First-principles data

Within PBEsol, monoclinic TiHfSi4C6 [Cm] is found to have a hole conductivity effective mass (directional harmonic mean) of 1.071 m₀ and a median optical excitation energy of 4.348 eV. Within r2SCAN, the (001) facet of monoclinic Pd6Mg5Sc [P2/m] (remark: on (001), S next to Mg, H to Pd) is found to have a r2SCAN H2S* dissociation barrier of 0.12 eV and a r2SCAN saddle-point energy for H2S dissociation of -0.247 eV. melt-quenched amorphous Fe-Co-Nb (16 at.% Co and 14 at.% Nb, balance Fe) was studied in r2SCAN (remark: a learned potential made the glass), where its gravimetric density equals 8.046 g/cm³, its mean number of nearest neighbours equals 12.705, its average bond length d_avg equals 2.639 Å and its ΔE_form equals 0.116 eV/atom. Within r2SCAN, K2LaNb6Cl18 [R-3] is found to have a formation energy relative to the convex hull of 12 meV/atom, an E_coh of 4.32 eV/atom and a volumetric mass density of 3.52 g/cm³. Within r2SCAN+rVV10, a MoP(10-11)/MgSiAs2(001) stack (remark: this method failed a lab check: work of separation) is found to have an ideal work of separation of 2.35 J/m². Within r2SCAN with HSE06 band edges, a B substitutional on Si (B_Si) in monoclinic Al2Si2O7 [C2/c] (remark: further charges may be stable) is found to have a zero-phonon line for electron capture in charge state 0 of 5.29 eV, an average phonon energy for electron capture in charge state 0 of 95 meV and a photoluminescence peak energy for radiative recombination of a conduction-band electron with the defect in charge state 0 of 4.10 eV. tetragonal PuI4O12 [P4_2/n] was studied in r2SCAN+rVV10, where its volumetric mass density equals 6.24 g/cm³. the RuB2(110)/NdS2(100) interface was studied in r2SCAN+rVV10 with HSE06 band edges (remark: this method failed a lab check: a barrier's change between two metals on one substrate; 4f levels left out), where its electron injection barrier equals -0.27 eV and its hole injection barrier equals 1.29 eV. cubic NbSnBaNaO6 [F-43m] was studied in PBEsol (remark: without LO-TO splitting), where its highest optical phonon frequency at Γ equals 837 cm^-1. Within r2SCAN+D3, NaCl-type YSb is found to have a formation energy of -1.41 eV/atom. Experimentally, YSb (Fm-3m) has a formation enthalpy of -50 kcal/mol (NaCl type). Ni4CoSn [C2/m] was studied in r2SCAN (remark: doubtful: it includes the strain energy of another functional's geometry), where its formation energy equals -0.01 eV/atom. trigonal In3BP3Sb [P3m1] (fixed Ga3BP3Sb cell) was studied in PET-OMAD-S (machine-learned potential), where its lowest ω_opt(Γ) (< 0 if imaginary) equals -52.87 cm^-1. Within the Bethe-Salpeter equation for an X-ray absorption spectrum (on r2SCAN's bands), monoclinic KH2PO3S [Cm] is found to have a σ_abs at the first S K-edge XAS peak (BSE) of 0.31 Mb. Within HSE06, a vacant Se site (Va_Se) in monoclinic CdCsAsSe3 [P2_1/c] (Wyckoff position 4e at (0.21, 0.11, 0.47)) (remark: further charges may be stable) is found to have a double donor level (+2/+1) above Ev of 0.76 eV, a double donor level (+2/+1) below Ec of 2.07 eV, a donor level (+1/0) above Ev of 1.03 eV and a donor level (+1/0) below Ec of 1.80 eV. monoclinic PdLaCaGe2 [C2/m] was studied in r2SCAN, where its absorptive part of the interband relative permittivity at 3 eV equals 10 and its absorptive part of the interband relative permittivity at 5 eV equals 7.7. Within r2SCAN, orthorhombic Rh3SbTe [Pmc2_1] is found to have a ħω_p (intraband, unscreened) of 2.83 eV, a minimum unscreened plasma energy over polarizations of 1.89 eV, an energy of the lowest plasmon mode of 20.64 eV, a solar absorptance of an opaque sample of 44 %, a T_lum (film thickness 10 nm) of 20 % and a width of the hyperbolic region of 0.00 eV. trigonal GaAgO2 [P3m1] was studied in MACE-MPA-0 (machine-learned potential) (remark: without LO-TO splitting), where its highest optical phonon frequency at Γ equals 559 cm^-1. In experiments on GaAgO2 (3-layer polytype, R-3m), the highest zone-centre phonon is 674 cm⁻¹ (powder, Raman). Within r2SCAN+rVV10, rhombohedral Cd4HgSe5 [R3m] is found to have a volume per atom of 28.5 A^3/atom. Within PBEsol, tetragonal Al4TlRh5 [P4/mmm] is found to have a formation energy of -0.86 eV/atom. A Sn interstitial (Sn_i) in orthorhombic Sn2Ca5As6 [Pbam] was studied in HSE06, where its transition level (+2/0) above Ev equals 0.30 eV, its transition level (+2/0) below Ec equals 0.50 eV, its acceptor level (0/-1) above Ev equals 0.37 eV, its acceptor level (0/-1) below Ec equals 0.43 eV, its double acceptor level (-1/-2) above Ev equals 0.65 eV and its double acceptor level (-1/-2) below Ec equals 0.15 eV. Electrons in hexagonal ZnBaOTe [P6_3mc] was studied in r2SCAN with spin–orbit coupling, where its peak τ-scaled power factor σS²/τ at 300 K equals 16 ×10¹⁰ W/(m K² s), its peak τ-scaled power factor σS²/τ at 600 K equals 46 ×10¹⁰ W/(m K² s) and its peak τ-scaled power factor σS²/τ at 900 K equals 82 ×10¹⁰ W/(m K² s). Within r2SCAN, orthorhombic RuHoSi [Pnma] is found to have a volumetric mass density of 9.28 g/cm³, a signed distance to the hull of all other phases (positive above) of -22 meV/atom and an electronic density of states at the Fermi level N(EF) of 0.74 per eV per atom. cubic AlH3 [Fd-3m] was studied in HSE06, where its calculated energy band gap equals 4.32 eV. Experiment gives AlH3 (R-3c) an optical gap of 3.72 eV (powder, UV-vis diffuse reflectance absorption edge). Within r2SCAN+rVV10, triclinic Os2Ag5Cl12 [P-1] is found to have a Fermi-level DOS projected onto Ag 4d orbitals (per eV per Ag atom) of 0.25, a Fermi-level DOS projected onto Os 5d orbitals (per eV per Os atom) of 0.94 and a Fermi-level DOS projected onto Cl 3p orbitals (per eV per Cl atom) of 0.21. Within PBEsol, orthorhombic C2GeSi7 [Imm2] (remark: without LO-TO splitting) is found to have a highest optical phonon frequency at Γ of 614 cm^-1. C12H14O10 [P-1] was studied in r2SCAN with spin–orbit coupling, where its spin splitting ΔEVB equals 0.00 meV, its spin-splitting parameter α of the valence band equals 0.00 eV Å, its conduction-band spin splitting Δc equals 0.00 meV and its SOC-induced spin-splitting parameter α (conduction band) equals 0.00 eV Å. Within HSE06, monoclinic MnGe2 [C2/m] (remark: doubtful: it includes the strain energy of another functional's geometry) is found to have a formation energy of 0.53 eV/atom. Within r2SCAN, In12Sn3Sb [P4/mmm] is found to have a volume per atom of 26.9 A^3/atom. Within r2SCAN+U, orthorhombic Ir2CoNiO6 [Pmn2_1] is found to have a highest magnetic moment on any atom of 2.60 μ_B and a ferromagnetic stabilization energy relative to the lowest competing magnetic order of -78 meV per magnetic atom. glassy Al-Mg-O (cation ratio Al:Mg = 91:9) was studied in r2SCAN+rVV10 (remark: a learned potential made the glass), where its high-frequency relative permittivity (ε∞) equals 2.82 and its εs equals 9.36. Li on Zn's site in MgZnTe2 [I-42d] (in the growth that favours it most) was studied in r2SCAN+rVV10 with HSE06 band edges (remark: further charges may be stable), where its energy of formation for net charge 0 with the electron chemical potential at the VBM equals 1.11 eV and its energy of formation for net charge -1 with the electron chemical potential at the VBM equals 1.35 eV. Within r2SCAN, orthorhombic Zn5Ir5La2 [Pmmm] is found to have a n(Zn 3d) per atom summed over filled states of 9.9 and a centroid of the occupied Zn 3d PDOS (EF = 0) of -7.43 eV.